{"formula": "C8H2O3Cl2", "sg": "C2/c", "xc": "r2SCAN meta-GGA", "r2SCAN gap without the coupling [eV]": 2.75}
{"formula": "T′-CuLa2O4", "case": "+2.4% shear strain between [100] and [001]", "xc": "SCAN", "density of states within about 0.2 eV of the Fermi level [states/eV per atom]": 0.106}
{"formula": "AlSbO4", "sg": "P3_121", "xc": "SevenNet-0 (machine-learned potential)", "volume [Å³/atom]": 16.2}
{"formula": "L11 CuNi", "case": "(10-14)-oriented surface", "xc": "r2SCAN meta-GGA", "work function [eV]": 4.70}
{"formula": "In4CuPtSr2", "sg": "Amm2", "xc": "r2SCAN meta-GGA", "reflectance (450 nm) [%]": 54, "reflectance (550 nm) [%]": 54, "reflectance (633 nm) [%]": 54, "reflectance (650 nm) [%]": 54}
{"formula": "Zn2Cu4Sc3", "sg": "C2/m", "xc": "r2SCAN meta-GGA", "volume [Å³/atom]": 16.1}
{"formula": "Pt4Pd3Nb", "sg": "I4/mmm", "xc": "r2SCAN meta-GGA", "formation energy [eV/atom]": -0.40}
{"formula": "RhMg3Ca", "sg": "P2_1/m", "xc": "r2SCAN meta-GGA", "states at the Fermi level [per eV per atom]": 0.44}
{"formula": "Bi3La", "sg": "Cmcm", "xc": "r2SCAN+rVV10", "mean Bader basin volume (La) [Å³]": 24.5, "mean Bader basin volume (Bi) [Å³]": 35.0}
{"formula": "K2BC3N3", "sg": "Fdd2", "xc": "r2SCAN shifted to the HSE06 gap", "refractive index at 589 nm (along a)": 1.89, "refractive index at 589 nm (along b)": 1.71, "refractive index at 589 nm (along c)": 2.05}
{"formula": "NiCoCl6", "sg": "P-31m", "xc": "r2SCAN+rVV10", "net magnetic moment [μB/atom]": 0.12}
{"formula": "Mn7W3Nb3", "sg": "R3m", "case": "(10-14)-oriented surface", "xc": "r2SCAN meta-GGA", "surface energy [J/m2]": 2.88}
{"formula": "AlSmSF4", "sg": "C2/m", "xc": "r2SCAN+rVV10", "remark": "4f levels left out", "calculated band gap [eV]": 1.44}
{"formula": "Pnma Ni2Si(001) on P21/m HfS3(001)", "xc": "r2SCAN+rVV10", "shortest distance across [Å]": 2.20, "interface dipole [eV]": 0.10}
{"formula": "AlCoLa", "sg": "P2_1/c", "xc": "r2SCAN meta-GGA", "resistivity times mean free path along worst axis [×10⁻¹⁶ Ω m²]": 33.4}
{"formula": "ZnMg3S4", "sg": "P-43m", "case": "small electron polaron", "xc": "r2SCAN meta-GGA", "remark": "no self-trapped carrier was found", "trapping energy [eV]": 0.00}
{"formula": "Ag8BaS5", "sg": "P2_1/m", "xc": "r2SCAN meta-GGA", "volume [Å³/atom]": 20.9, "experiment": "volume 20.58 Å³/atom (diffraction)"}
{"formula": "CaTcF6", "sg": "P312", "xc": "GGA-PBEsol", "volume [Å³/atom]": 14.7}
{"formula": "Zn2Ag4La3", "sg": "C2/m", "xc": "r2SCAN meta-GGA", "electrons per atom (filled shells, Zn 3d)": 10, "band centre from the Fermi level (filled shells, Zn 3d) [eV]": -7.36}
{"formula": "AuRbKBr3I", "sg": "Pm", "xc": "optB88-vdW", "formation energy [eV/atom]": -1.31}
{"formula": "Ni2CrSi3", "sg": "Pmc2_1", "xc": "r2SCAN meta-GGA", "formation energy [eV/atom]": -0.35}
{"formula": "PdNbSi", "sg": "Pnma", "case": "-1.2% biaxial strain in the (010) plane", "xc": "PBEsol+DMFT", "largest lasting moment of a d shell in the paramagnet [μB]": 0.135, "largest instantaneous moment of a d shell [μB]": 1.745, "mass enhancement of the quasiparticles": 1.102}
{"formula": "InNiTlCl6", "sg": "P312", "xc": "r2SCAN+U+rVV10", "field gradient Vzz (Tl) [×10²¹ V/m²]": -6.82, "field gradient's asymmetry (Tl)": 0.00, "field gradient Vzz (Ni) [×10²¹ V/m²]": 0.24, "field gradient's asymmetry (Ni)": 0.00, "quadrupole coupling size (Ni) [MHz]": 0.942, "highest NQR line (Ni) [MHz]": 0.471}
{"formula": "ZnIr2Cr", "sg": "Cmmm", "xc": "LDA (VWN)", "density of states within about 0.4 eV of the Fermi level [states/eV per atom]": 0.738}